Simulation summary

Q: What does PBEsol+DMFT give for Ta5Ru3 (space group Cmmm)?
A: The calculated band gap is 0.00 eV.

Q: What does HSE06 give for the (110) tetragonal NiAg₈ surface (space group I4/mmm, #139) (film 12.0 angstroms in thickness)?
A: The calculated band gap is 0.00 eV.

Q: What does HSE06 give for monoclinic C₁₃H₁₉ClO₄ (space group P2₁, #4)?
A: The calculated band gap is 5.80 eV.

Q: What does HSE06 give for InMoSbO6 (space group P42nm)?
A: The calculated band gap is 1.90 eV.
Experiment gives InMoSbO6 (orthorhombic layered van der Waals oxide, P21212) a band gap of 2.9 eV (powder, UV-vis-NIR diffuse reflectance).

Q: What does HSE06 give for Sc3AlO6 (space group R3)?
A: The calculated band gap is 6.23 eV.

Q: What does PBEsol give for rhombohedral CsTmO₂ (space group R3̄m, #166)?
A: The calculated band gap is 0.00 eV.

Q: What does HSE06 give for cubic TaNi₄Zn (space group F4̄3m, #216)?
A: The calculated band gap is 0.00 eV.

Task: estimate the PBEsol result for SiSn (space group P-6m2) (remark: doubtful: the gap is so narrow that the bands may be crossed or inverted).
Answer: calculated band gap 0.06 eV

Q: What does HSE06 give for tetragonal CuAlTe₂ (space group I4̄2d, #122)?
A: The calculated band gap is 2.26 eV.
When it is measured, the band gap is 2.06 eV.

Q: What does r²SCAN+rVV10 give for orthorhombic Cs₂BiBr₅ (space group Pnma, #62)?
A: The calculated band gap is 3.35 eV.

Task: estimate the TASK result for trigonal Sc₃InAl₂N₆ (space group P3̄m1, #164).
Answer: calculated band gap 2.02 eV

Q: What does HSE06 give for triclinic Mo₂TcSe₄ (space group P1̄, #2)?
A: The calculated band gap is 0.00 eV.

Task: estimate the HSE06 result for tetragonal Ta₄Fe₂NiPdSn₄ (space group I4̄, #82).
Answer: calculated band gap 0.80 eV

Task: estimate the MS1 result for rhombohedral CaNi₄Sb₂ (space group R3̄m, #166).
Answer: calculated band gap 0.00 eV

Q: What does r²SCAN give for Rb3LiPtO4 (space group C2/c)?
A: The calculated band gap is 0.32 eV.

Task: estimate the r²SCAN+rVV10 result for KTl2PaBr8 (space group P2/m).
Answer: calculated band gap 1.08 eV

Task: estimate the r²SCAN result for K2NiF4-type Sr₂HfO₄.
Answer: calculated band gap 4.28 eV

Q: What does HSE06+D3(BJ) give for trigonal Sn₄TeS₇ (space group P3m1, #156) ((0001) biaxial strain, ε = +1.5%)?
A: The calculated band gap is 1.56 eV.

Task: estimate the HSE06+D3 result for cubic BePo (space group F4̄3m, #216).
Answer: calculated band gap 2.07 eV

Q: What does PBEsol+DMFT give for the (100) orthorhombic LaFe₂PN surface (space group Cmcm, #63) (film 5.6 angstroms in thickness)?
A: The calculated band gap is 0.00 eV.

Q: What does HSE06 give for orthorhombic Sc₅Ga₃N₈ (space group Immm, #71)?
A: The calculated band gap is 1.79 eV.

Task: estimate the PBEsol result for wurtzite InSb (space group P63mc) (+3% shear strain between [0001] and [1-100]) (remark: doubtful: the gap is so narrow that the bands may be crossed or inverted).
Answer: calculated band gap 0.02 eV
In experiments on unstrained InSb (sphalerite, F-43m), the band gap is 0.17 eV (300 K, direct).

Task: estimate the r²SCAN result for ErP3O9 (space group Cc) (remark: 4f levels left out).
Answer: calculated band gap 6.48 eV

Q: What does HSE06 give for orthorhombic Cs₂Al₂As₂O₇ (space group Imm2, #44)?
A: The calculated band gap is 4.85 eV.